Reported measurements

compound & method & unit cell volume \\
\hline
C12H12N2O8U (P-1, 35 atoms per cell, 296 K, diffraction) & experiment & 368.7 Å³, or 10.54 Å³ per atom \\
Pr2NCl3 (Ibam, 24 atoms per cell) & experiment & 566.2 Å³, or 23.59 Å³ per atom \\
AlN (zincblende, F-43m, Z = 4) & experiment & 82.31 Å³, or 10.29 Å³ per atom \\
C14H5F5 (P-1, Z = 2, 160 K, diffraction) & experiment & 567.5 Å³, or 11.82 Å³ per atom \\
Yb2Ru2O7 (pyrochlore, Fd-3m, Z = 8) & experiment & 1026 Å³, or 11.66 Å³ per atom \\
SiO2 (β-cristobalite, Fd-3m, Z = 8, cubic cell description) & experiment & 368.6 Å³, or 15.36 Å³ per atom \\
CaAlH5 (P21/c, 56 atoms per cell, diffraction) & experiment & 568.6 Å³, or 10.15 Å³ per atom \\
Ag (fcc, Fm-3m, 4 atoms per cell, powder XRD) & experiment & 68.12 Å³, or 17.03 Å³ per atom \\
Ba3Sr4(BO3)3F5 (P63mc, 48 atoms per cell, X-ray diffraction) & experiment & 713.3 Å³, or 14.86 Å³ per atom \\
BaGe2S5 (cubic, Fd-3m, Z = 16) & experiment & 3307 Å³, or 25.84 Å³ per atom \\
ZrSiO4 (I41/amd, Z = 4, synchrotron powder X-ray diffraction) & experiment & 261.6 Å³, or 10.90 Å³ per atom \\
CaCo2P2 (I4/mmm, 10 atoms per cell, 2 K, neutron powder diffraction) & experiment & 141.7 Å³, or 14.17 Å³ per atom \\
Al(FeB)2 (Cmmm, 10 atoms per cell, polycrystal) & experiment & 92.59 Å³, or 9.26 Å³ per atom \\
FeSb2O4 (schafarzikite, P42/mbc, Z = 4, single crystal, X-ray diffraction) & experiment & 436.3 Å³, or 15.58 Å³ per atom \\
ThMn2Si2 (ThCu2Si2 type, I4/mmm, Z = 2, 600 K) & experiment & 172.1 Å³, or 17.21 Å³ per atom \\
C7H9F3NO (P-1, Z = 2, 105 K, diffraction) & experiment & 376.3 Å³, or 8.96 Å³ per atom \\